Calculated properties

According to r²SCAN+D3(BJ)-ATM, Ta$_{3}$S$_{2}$ [I4/mmm] has a formation energy of -0.79 eV atom⁻¹.
At the r²SCAN+D3(BJ) level, SbAsTe$_{3}$ [C2/m] shows a formation energy of -0.04 eV atom⁻¹.
At the rev-vdW-DF2 level, ThK$_{2}$I$_{2}$Br$_{4}$ [C2/m] shows a formation energy of -1.88 eV atom⁻¹.
According to PBEsol, NaTi2BiO6 [R3] has a formation energy of -2.50 eV atom⁻¹.
According to r²SCAN+SOC, Au$_{2}$Cs$_{2}$Se$_{3}$S [Amm2] (remark: doubtful: it includes the strain energy of another functional's geometry) has a formation energy of -0.74 eV atom⁻¹.
At the PBEsol level, Pt$_{3}$V [P6$_{3}$/mmc] (FM) shows a formation energy of -0.46 eV atom⁻¹. When Pt3V (I4/mmm) is measured, the formation enthalpy is -110 kJ/mol (direct synthesis calorimetry at 1473 K).
At the PET-OMAD-S (machine-learned potential) level, Ti$_{2}$ZrC$_{3}$ [Immm] shows a formation energy of -0.86 eV atom⁻¹.
According to LDA, TiGeO4 [C2/m] (remark: doubtful: it includes the strain energy of another functional's geometry) has a formation energy of -2.66 eV atom⁻¹.
At the LDA level, Ag8SiS6 [Pna21] (remark: it relaxed far from the starting structure) shows a formation energy of -0.20 eV atom⁻¹.
At the r²SCAN level, TlAsOF$_{4}$ [P2$_{1}$/c] shows a formation energy of -2.08 eV atom⁻¹.
According to HSE06, BiCdBa$_{6}$Sb [P-6] (remark: doubtful: it includes the strain energy of another functional's geometry) has a formation energy of -0.70 eV atom⁻¹.
According to r²SCAN+U, AlMnTlO$_{5}$ [Pbam] has a formation energy of -2.01 eV atom⁻¹.
According to r²SCAN+U, MnKCl$_{2}$F [P4/mmm] has a formation energy of -2.28 eV atom⁻¹.
According to r²SCAN, CoZnTi$_{4}$N$_{2}$ [Amm2] has a formation energy of -1.10 eV atom⁻¹.
According to PBE0, ZrSeS [P3m1] has a formation energy of -1.66 eV atom⁻¹.
According to r²SCAN, LiSc$_{2}$Cr$_{3}$O$_{12}$C$_{2}$ [P-1] has a formation energy of -2.48 eV atom⁻¹.
At the SOGGA level, Nb$_{5}$Te$_{4}$ [I4/m] (remark: doubtful: it includes the strain energy of another functional's geometry) shows a formation energy of -0.43 eV atom⁻¹.
According to PET-MAD-S 1.6 (machine-learned potential), In2Ga3P3Bi2 [R3m] has a formation energy of -0.17 eV atom⁻¹.
At the RPA@r²SCAN level, Ti$_{2}$CAs [R-3m] shows a formation energy of -0.85 eV atom⁻¹.
According to r²SCAN+rVV10, AuCa$_{3}$Sb$_{2}$ [Pnma] has a formation energy of -1.03 eV atom⁻¹.
At the r²SCAN+rVV10 level, Pb$_{4}$SrS$_{5}$ [Immm] shows a formation energy of -1.03 eV atom⁻¹.
According to rSCAN, In4AsSb3 [I-42m] (remark: doubtful: it includes the strain energy of another functional's geometry) has a formation energy of -0.27 eV atom⁻¹.
According to r²SCAN, RhMgSc [I4mm] has a formation energy of -0.62 eV atom⁻¹.
At the r²SCAN level, PuNi3-type Ir$_{3}$Y shows a formation energy of -0.65 eV atom⁻¹.
At the HSE06 level, Ag2ZnPtO4 [P-31m] shows a formation energy of -0.61 eV atom⁻¹.
According to r²SCAN, Sc5Bi3 [P63/mcm] has a formation energy of -0.69 eV atom⁻¹.
At the r²SCAN level, Np$_{3}$LiNa$_{2}$S$_{6}$ [C2/m] shows a formation energy of -1.92 eV atom⁻¹.
According to r²SCAN+U+rVV10, MnF$_{6}$ [P-1] has a formation energy of -1.60 eV atom⁻¹.
At the r²SCAN level, Fe$_{3}$Mn$_{13}$ [Amm2] shows a formation energy of 0.04 eV atom⁻¹.
At the r²SCAN level, Hg$_{2}$CuNaF$_{8}$ [Cmmm] shows a formation energy of -1.85 eV atom⁻¹.
According to r²SCAN, Ti$_{3}$PtN$_{2}$ [P6$_{3}$/mmc] has a formation energy of -1.59 eV atom⁻¹.
At the r²SCAN+U level, WSc$_{3}$O$_{6}$ [R3] shows a formation energy of -3.32 eV atom⁻¹.